First-principles data

r²SCAN run on Mg2Pt5Si in Pbam finished: volume = 14.7 A^3/atom
r²SCAN+D4 run on Sb2Se3 in P21/c finished: volume = 29.2 A^3/atom [experiment: Sb2Se3 (Pnma): volume = 27.09 Å³/atom (diffraction)]
PET-MAD-S 1.6 (machine-learned potential) run on SrPdF6 in Fm-3m, +1% biaxial strain parallel to (001) finished: volume = 20.4 A^3/atom
r²SCAN run on Ba2LaBiO6 in C2/m finished: volume = 17.1 A^3/atom
SevenNet-0 (machine-learned potential) run on zinc gallium oxide (ZnGa2O4) in Cmcm finished: volume = 9.9 A^3/atom
r²SCAN+rVV10 run on BaBi2Ru8O24 in R-3 finished: volume = 13.2 A^3/atom
r²SCAN run on Cs2Al2As2S in C2/m, P = 8 GPa finished: volume = 24.7 A^3/atom
r²SCAN run on Ta2NiIr in P4/mmm finished: volume = 15.0 A^3/atom
PET-OMat-S (machine-learned potential) run on Ti2ZnSn in C2/m finished: volume = 17.3 A^3/atom
PBEsol run on ZrFeRhGa in F-43m, -0.75% biaxial strain parallel to (001) finished: volume = 14.2 A^3/atom
r²SCAN run on BaNiH4 in Cmcm finished: volume = 11.5 A^3/atom
r²SCAN run on PrFe2Ga8 in Pbam finished: volume = 16.5 A^3/atom
r²SCAN run on cadmium hafnate (CdHfO3) in R-3 finished: volume = 13.1 A^3/atom
r²SCAN run on Ta4W3Al in Pmmm finished: volume = 16.8 A^3/atom
PBEsol run on ordered Mg0.6Zn0.4Te in I-4m2, ε_[001] = +0.75%, uniaxial finished: volume = 31.2 A^3/atom
r²SCAN run on KTlSnF6 in P-31c finished: volume = 19.3 A^3/atom
r²SCAN+rVV10 run on V3Sb4 in C2/m finished: volume = 21.2 A^3/atom
r²SCAN run on Ga3Al3As2Sb4 in P3m1 finished: volume = 27.2 A^3/atom
PBEsol run on HfNi8 in I4/mmm finished: volume = 11.3 A^3/atom
r²SCAN+rVV10 run on Rb2Tl3InBr6 in C2/m finished: volume = 37.2 A^3/atom
r²SCAN run on Ho3CuGeS7 in P63 finished: volume = 20.2 A^3/atom
r²SCAN run on Sr2Au3AlSn4 in P-4m2 finished: volume = 24.9 A^3/atom
optB86b-vdW run on NiAg2In in I4/mmm finished: volume = 16.4 A^3/atom
r²SCAN run on MnRh2Ga2Al2 in R-3m finished: volume = 14.8 A^3/atom
r²SCAN run on manganese disilicide (MnSi2) in P4/mmm, NM calculation finished: volume = 12.8 A^3/atom
r²SCAN run on SrFeZr2N4 in Cmcm finished: volume = 13.1 A^3/atom
r²SCAN run on Ag15AuIn4 in P4/mmm finished: volume = 18.1 A^3/atom
r²SCAN run on Cs2BaTa2O7 in I4/mmm finished: volume = 16.5 A^3/atom
PBEsol run on Cu2PbSTeSe in P21 finished: volume = 24.4 A^3/atom
PET-MAD-S 1.6 (machine-learned potential) run on ordered Ba0.5Sr0.5AgAuSnSe4 in P2 finished: volume = 28.1 A^3/atom
PET-OMat-S (machine-learned potential) run on β-chromium heminitride finished: volume = 9.6 A^3/atom [experiment: volume = 9.97 Å³/atom (diffraction)]
SG4 run on TaNbWAg3 in Pm finished: volume = 16.5 A^3/atom